- KCe(SO4)2·H2O (space group P2_1/c, no. 14): r2SCAN+U atomic volume 13.1 Å3/atom; vs lab value: volume 13.23 Å³/atom (293 K, diffraction)
- a-Y0.9In0.1O1.5 on a 4H-SiC substrate: r2SCAN with hybrid band edges (remark: a learned potential made the glass; this method failed a lab check: barrier for electrons) ΔEc (insulator minus the semiconductor) 0.0270 eV
- ordered Sr0.5Ca0.5F2 (space group P4/mmm, no. 123): r2SCAN isochoric specific heat capacity (298 K) 0.654 kJ/(kg K)
- ordered CuIn0.5Al0.5Te2 (space group I-4, no. 82): HSE06 calculated band gap Eg 1.56 eV
- C26H26O8 (space group P-1): r2SCAN+rVV10 mean net atomic charge of C from Bader analysis 0.22 e, mean net atomic charge of H from Bader analysis 0.15 e, mean net atomic charge of O from Bader analysis -1.21 e
- BaCeO8P2 (space group C2/m, no. 12): r2SCAN ρ 4.12 g/cm³, decomposition energy ΔEd (compound minus competing phases) 48 meV/atom, cohesive energy 5.99 eV atom⁻¹
- Ga4La9 (space group I4/m, no. 87): r2SCAN shear modulus 15.4 GPa, tensile modulus 41.0 GPa, Poisson ratio (ν) 0.33, ρ 6.34 g/cm³, incompressibility K 39.5 GPa, universal anisotropy index A^U 2.7
- hexagonal SrPd5(0001) on a cubic Sc3InN(100) substrate, coincidence cell 3: r2SCAN+rVV10 ideal work of separation (W_sep) 4.11 J/m², closest atomic contact across the interface 2.16 Å, junction contact potential 1.75 eV
- alpha-CdCrO4: r2SCAN maximum phonon wavenumber 1017 cm^-1, highest LO phonon frequency at Γ 1017 cm^-1, average phonon frequency 386 cm^-1, θD (from mean phonon frequency) 740 K, widest gap in the phonon density of states 326 cm^-1, E_ZPE 71.7 meV/atom
- BaPb6Sn2 (space group P4/mmm), temperature: 300: PET-OMAD, anharmonic (SCPH), on a structure that the potential relaxed and DFT didn't minimum static SCPH frequency in the supercell at 300 K with a machine-learning interatomic potential 11 cm^-1, static frequency of the softest cell-doubling mode at 300 K (SCPH, machine-learned potential) 11 cm^-1, anharmonicity score σ^A with quantum zero-point fluctuations at 300 K from SCPH using an MLIP 0.39, vibrational contribution to the free energy at 300 K by SCPH with a machine-learned force field (MLFF) -108.4 meV/atom, minimum T with no imaginary phonon modes (SCPH + MLIP) 0.0 K, anharmonicity score at 300 K for classical nuclei from SCPH with an ML potential 0.39
- Al8CoFe4NiPd2 (space group P3m1, no. 156): r2SCAN+rVV10 atomic volume 13.7 Å3/atom
- Mg2SnSiN4 (space group I-42m): HSE06 atomic volume 12.0 Å3/atom
- ordered In0.4Al0.2Ga0.4As0.8Sb0.2 (space group Cm, no. 8): PBEsol ΔHf -0.23 eV atom⁻¹
- CaO7P2V (space group P-1, no. 2): r2SCAN+U elastic tensor component C24 -1.6 GPa, elastic tensor component C25 -0.6 GPa, elastic tensor component C26 13.3 GPa, elastic tensor component C34 -13.3 GPa, elastic tensor component C35 -3.5 GPa, elastic tensor component C36 -15.7 GPa
- Cl8Co2CsRh (space group R-3, no. 148): HSE06 calculated smallest direct gap 3.08 eV
- Ca2Cu3Ga4Ir (space group P-4m2, no. 115): r2SCAN ΔHf -0.43 eV atom⁻¹
- Bi4Te3Se3 (space group R3m): r2SCAN+rVV10 atomic volume 32.0 Å3/atom
- CsF6Pd (space group R-3m, no. 166): r2SCAN net magnetization 0.12 μB per atom
- HfP2 (space group Pnma, no. 62), (100) facet, P termination above P and Hf: r2SCAN surface energy γ 1.40 J/m²
- Cs2MnCl5Br (space group I4mm): r2SCAN (remark: doubtful) me* 1.06 m₀
- ScHf5P6 (space group C2/m): r2SCAN elastic tensor component C11 250 GPa, elastic tensor component C12 73.2 GPa, elastic tensor component C13 105 GPa, elastic tensor component C22 252 GPa, elastic tensor component C23 105 GPa, elastic tensor component C33 219 GPa
- scheelite-type O4VY, vacant vanadium site: r2SCAN with HSE06 band edges (+/2+) double donor level above the valence band 1.62 eV, (+/2+) double donor level below the conduction band 2.78 eV, (0/+) donor level above the valence band 2.18 eV, (0/+) donor level below the conduction band 2.22 eV
- FeSe2 (space group Pa-3): r2SCAN atomic volume 16.0 Å3/atom; vs lab value: FeSe2 (Pnnm): volume 16.58 Å³/atom (diffraction)
- chalcopyrite CuInTe2: HSE06 calculated smallest direct gap 1.03 eV, calculated Eg (with SOC) 0.78 eV, ρ 5.88 g/cm³, decomposition energy ΔEd (compound minus competing phases) -65 meV/atom; vs lab value: band gap 0.95 eV (chalcopyrite, 298 K), band gap 0.96 eV, density 6.1 g/cm³ (chalcopyrite)